First-principles data

Q: What does r2SCAN0 give for Pb2V3O18Se5 (space group Pnma)?
A: The lattice constant a is 16.986 Å, the lattice constant b is 10.686 Å and the lattice constant c is 9.015 Å.
When it is measured, a = 17.013, b = 10.71, c = 9.059 Å (293 K, diffraction, on the paper's own axes).

Task: estimate the r2SCAN+rVV10 result for AgCsBr2 (space group Cmcm).
Answer: rms displacement along one axis at 298 K (Cs) 0.174 Å, rms displacement along one axis at 298 K (Ag) 0.190 Å and rms displacement along one axis at 298 K (Br) 0.165 Å

Task: estimate the r²SCAN result for MgK4P14 (space group C2/c) (nonmagnetic calculation).
Answer: volume 27.3 Å³/atom

Task: estimate the r2SCAN+rVV10 with HSE06 band edges result for the N_Se defect in ScAgBaSe3 (space group P21/m) (2e site (0.54, 0.25, 0.36)).
Answer: transition level above valence band (0/-1) 0.03 eV and transition level below conduction band (0/-1) 1.39 eV

Q: What does vdW-DF2 give for BaGeTeO6 (space group P-6c2)?
A: The lowest optical phonon at the zone centre (negative if imaginary) is 54.13 cm⁻¹.

Task: estimate the r²SCAN result for Ho2Au (space group Pnma).
Answer: colour CIELAB (L*) 78, colour CIELAB (a*) -2, colour CIELAB (b*) 7 and colour CIELAB (C*) 7

Task: estimate the r²SCAN result for InTl4Y5 (space group P4/mmm).
Answer: electrons per atom (filled shells, In 5s) 1.2, band centre from the Fermi level (filled shells, In 5s) -5.91 eV, electrons per atom (filled shells, In 5p) 2.2 and band centre from the Fermi level (filled shells, In 5p) -2.21 eV

Task: estimate the HSE06 result for AgOF (space group P-1).
Answer: sizes of the largest moments within atomic spheres (O) 0.54 μB

Task: estimate the PBEsol result for Ta2Mn3O8 (space group I41/a) (remark: in its own antiferromagnetic order).
Answer: net magnetic moment 0.00 μB/atom

Task: estimate the PBEsol result for MoYC2 (space group Pnma).
Answer: surface energy of the lowest termination of the easiest face 1.24 J/m² and work function of the lowest termination of the easiest face 3.10 eV

Q: What does r²SCAN give for MoIn6O12 (space group R-3)?
A: The elastic constant (C15) is 7.9 GPa.

Q: What does r²SCAN give for Pt3CoCa2Ge4 (space group P-4m2)?
A: The field gradient Vzz (Ca) is 0.85 ×10²¹ V/m², the field gradient's asymmetry (Ca) is 0.02, the quadrupole coupling size (Ca) is 0.843 MHz, the highest NQR line (Ca) is 0.181 MHz and the field gradient's asymmetry (Co) is 0.06.

Q: What does r²SCAN give for In4AgCa (space group Cmcm)?
A: The permittivity at 633 nm (ε1) is -18 and the permittivity at 633 nm (ε2) is 25.

Q: What does r²SCAN give for CuPt15Fe4 (space group P4/mmm)?
A: The states at Fermi level with spin-orbit coupling is 0.80 per eV per atom and the cohesive energy with spin-orbit coupling is 5.22 eV/atom.

Q: What does PBEsol give for the Ni_Zn defect in ZnY4Se3 (space group Pm-3m) (1-in-4 replacement) (remark: doubtful: the moment doesn't fit the electron count, so bands are partly filled on this k-mesh)?
A: The net spin moment of the cell is 1.602 μB and the largest spin moment on one atom is 0.082 μB.

Q: What does HSE06 give for Be4FrAs3 (space group P4/mmm)?
A: The calculated least direct gap is 1.32 eV, the calculated band gap with spin-orbit coupling is 1.02 eV and the calculated least direct gap with spin-orbit coupling is 1.19 eV.